DFT results

Crystal & Space group & Theory & Result & measured \\
\hline
SiF₄ & #217 & r2SCAN+rVV10 & modulus of rigidity 6 GPa; Young's modulus E 15 GPa & - \\
Mo₂Fe₂₁C₆ & #225 & r2SCAN & modulus of rigidity 108 GPa; Young's modulus E 284 GPa & - \\
ZrTi₂Rh₂In₃ & #38 & r2SCAN & modulus of rigidity 58.8 GPa; Young's modulus E 153 GPa; Poisson ratio (ν) 0.30; mass density 8.29 g/cm³; B 129 GPa; A^U 0.06 & - \\
LaNiIn & P-62m & r2SCAN & modulus of rigidity 25.6 GPa; Young's modulus E 69.2 GPa; Poisson ratio (ν) 0.35; mass density 7.74 g/cm³; B 76.5 GPa; A^U 1.4 & - \\
AsP₃ & #6 & r2SCAN+rVV10 & modulus of rigidity 21.7 GPa; Young's modulus E 53.5 GPa; Poisson ratio (ν) 0.23; mass density 3.30 g/cm³; B 25.2 GPa; A^U 6.0 & - \\
MoCl3 & P-31c & r2SCAN+U+rVV10 & modulus of rigidity 11.3 GPa; Young's modulus E 28.4 GPa; Poisson ratio (ν) 0.25; mass density 3.46 g/cm³; B 18.0 GPa; A^U 1.6 & MoCl3 (monoclinic): density = 3.74 g/cm³ (298 K) \\
NbPd₄Au & #12 & r2SCAN & modulus of rigidity 58.3 GPa; Young's modulus E 159 GPa; Poisson ratio (ν) 0.37; mass density 12.7 g/cm³; B 198 GPa; A^U 1.6 & - \\
La₂Pd₄GeP₃ & #99 & r2SCAN & modulus of rigidity 55.2 GPa; Young's modulus E 145 GPa; Poisson ratio (ν) 0.31; mass density 7.98 g/cm³; B 126 GPa; A^U 0.26 & - \\
hexagonal VSi₂ & - & r2SCAN & modulus of rigidity 163 GPa; Young's modulus E 379 GPa; Poisson ratio (ν) 0.16; mass density 4.75 g/cm³; B 187 GPa; A^U 0.06 & shear modulus = 142 GPa, Young's modulus = 331 GPa, Poisson's ratio = 0.167, density = 4.71 g/cm³ (CrSi2 type, X-ray), bulk modulus = 167.2 GPa (single crystal, Hill average of measured single-crystal elastic constants) \\
Mg₄Au₂Ga₅ & #10 & r2SCAN & modulus of rigidity 30.5 GPa; Young's modulus E 79.6 GPa; Poisson ratio (ν) 0.30; mass density 6.93 g/cm³; B 63.9 GPa; A^U 0.37 & - \\
rock-salt CrN & Fm-3m & r2SCAN+rVV10 & modulus of rigidity 196 GPa; Young's modulus E 475 GPa & Young's modulus = 400 GPa (298 K) \\
CaMgCoF₆ & #163 & r2SCAN+U & modulus of rigidity 35.4 GPa; Young's modulus E 93.0 GPa; Poisson ratio (ν) 0.31; mass density 3.43 g/cm³; B 80.4 GPa; A^U 0.85 & - \\
Rb₂Er(SeO₃)F₃ & #160 & r2SCAN+rVV10 & modulus of rigidity 30 GPa; Young's modulus E 74 GPa & - \\
Cs₂Pt & #194 & r2SCAN & modulus of rigidity 6.5 GPa; Young's modulus E 17.2 GPa; Poisson ratio (ν) 0.33; mass density 6.71 g/cm³; B 15.7 GPa; A^U 1.8 & - \\
CaBe2Ge2-type TbIr₂Si₂ & - & r2SCAN & modulus of rigidity 71.8 GPa; Young's modulus E 192 GPa; Poisson ratio (ν) 0.34; mass density 12 g/cm³; B 195 GPa; A^U 0.02 & - \\
BeCdAs4 & F222 & r2SCAN+rVV10 & modulus of rigidity 32 GPa; Young's modulus E 81 GPa & - \\
FeGe3 & P-1 & r2SCAN & modulus of rigidity 45 GPa & - \\
SrRhSb₂ & #63 & r2SCAN+rVV10 & modulus of rigidity 24.2 GPa; Young's modulus E 65.2 GPa; Poisson ratio (ν) 0.35; mass density 7.03 g/cm³; B 70.9 GPa; A^U 0.12 & - \\
Ag₄ZnIn & #12 & r2SCAN & modulus of rigidity 25.4 GPa; Young's modulus E 69.9 GPa; Poisson ratio (ν) 0.37; mass density 9.64 g/cm³; B 93.1 GPa; A^U 6.3 & - \\
Cu2Mn3O8 & C2/m & r2SCAN & modulus of rigidity 76 GPa; Young's modulus E 196 GPa & - \\
NbReSi & P-62m & r2SCAN & modulus of rigidity 133 GPa; Young's modulus E 341 GPa & - \\
Ti4InC2As & P-6m2 & r2SCAN & modulus of rigidity 94.5 GPa; Young's modulus E 235 GPa; Poisson ratio (ν) 0.24; mass density 5.94 g/cm³; B 151 GPa; A^U 0.09 & - \\